C-type Sc2O3, F–N defect pair (F_{O}–N_{O}) by r²SCAN (remark: the host may rearrange around F_O–N_O(+5)) → binding energy (positive if they attract) (F_O(+1) + N_O(+4) → F_O–N_O(+5)) -1.00 eV
Ni2AuZn (P4/mmm) by HISS (remark: doubtful: the cell isn't fully relaxed) → magnetic moment 0.5 μB/atom
La2ZnS4 (Pnma) by HSE06 → computed least direct gap 3.58 eV, computed band gap with spin-orbit coupling 3.56 eV
Sr2H2IBr (P4mm) by r²SCAN+rVV10 shifted to the HSE06 gap → onset of direct absorption at 1 per μm 5.28 eV, computed onset above band gap 0.83 eV, onset of direct absorption at 10 per μm 5.46 eV, direct absorption at 589 nm 0.00 per μm, efficiency of an ideal solar cell 0.5 μm thick by direct absorption 0.0 %
YNiGa (Pnma) by r²SCAN → plasma energy (a) 3.6 eV, plasma energy (b) 4.0 eV, plasma energy (c) 2.9 eV
tetragonal AgGaSe2(110)/trigonal SnSe2(0001) junction by r²SCAN+rVV10 with HSE06 band edges → valence offset (film less substrate) 0.42 eV, conduction offset (film less substrate) 0.54 eV
MgTi5N6 (C2/m) by r²SCAN → plasma frequency 4.91 eV, rms Fermi velocity 5.10 ×10⁵ m/s, resistivity times mean free path 11.2 ×10⁻¹⁶ Ω m², lowest plasma frequency 3.92 eV, highest plasma frequency 5.73 eV, resistivity times mean free path along best axis 8.47 ×10⁻¹⁶ Ω m²
La3Ga2CrO9 (P-3m1) by HSE06 → sizes of the largest moments within atomic spheres (Cr) 2.37 μB
TaCo2B3 (Pnma) by r²SCAN → states at the Fermi level 0.35 per eV per atom
AcScNpO6 (P-31c) by r²SCAN+U → site moments (Np) 1.05 μB, site moments (O) -0.05 μB
CaYCuTe2Se (Cmcm) by r²SCAN+rVV10 → volume 26 Å³/atom
BaAg2As2 (I4/mmm), +0.8% uniaxial strain along [001] by PBEsol → volume 23 Å³/atom [experiment: unstrained BaAg2As2 (I4/mmm): volume = 23.02 Å³/atom (295 K, diffraction)]
CsEuScF7 (Cmcm) by PBEsol with Hubbard-I f levels → computed gap in the Hubbard-I limit, where it is zero or a 4f level sets it 4.7 eV
ScNbO4 (C2/m) by EV93 → hole mass (harmonic mean over directions) 6.268 m_e
Nb(110)/orthorhombic perovskite-structured LaInO3(010) by r²SCAN+rVV10 (remark: the interface didn't stay intact) → spacing 1.31 Å
CsRb2Hf3Ge3TaO16 (Cmc21) by r²SCANh → computed band gap 5.3 eV
Ta4Nb2Au3C3 (C2/c) by r²SCAN → plasma frequency 5.05 eV, rms Fermi velocity 5.48 ×10⁵ m/s, resistivity times mean free path 11.1 ×10⁻¹⁶ Ω m², lowest plasma frequency 4.46 eV, highest plasma frequency 5.33 eV, resistivity times mean free path along best axis 9.91 ×10⁻¹⁶ Ω m²
C7H16AgB11N4 (P-1) by r²SCAN+rVV10 → mean Bader charge (Ag) 0.75 e, mean Bader charge (B) 0.71 e, mean Bader charge (C) 0.36 e, mean Bader charge (N) -1.28 e, mean Bader charge (H) -0.37 e
Ba2FeNbO6 (P63/mmc) by r²SCAN+U → computed least direct gap 1.85 eV
perovskite GdGaO3(110)/γ-Bi2MoO6(120) interface by r²SCAN+rVV10 → work of separation 1.43 J/m², shortest distance across 2.02 Å, interface dipole -0.11 eV
RbAs2S4 (P-1) by r²SCAN+rVV10 → mean Bader charge (Rb) 0.83 e, mean Bader charge (As) 0.89 e, mean Bader charge (S) -0.65 e
Pr2O2Te (I4/mmm), vacant Pr site by HSE06 (remark: 4f levels left out) → transition level above valence band (-2/-3) 0.55 eV, transition level below conduction band (-2/-3) 1.81 eV
CsAlSe2 (C2/c) by evGW0 from r²SCAN → least direct gap by evGW0 4.99 eV
La5GeSe4 (I4/m) by r²SCAN+rVV10 → states at the Fermi level per eV per atom of its element (La 5d) 0.66, states at the Fermi level per eV per atom of its element (La 4f) 0.14, states at the Fermi level per eV per atom of its element (Ge 4s) 0.003, states at the Fermi level per eV per atom of its element (Ge 4p) 0.18, states at the Fermi level per eV per atom of its element (Se 4p) 0.056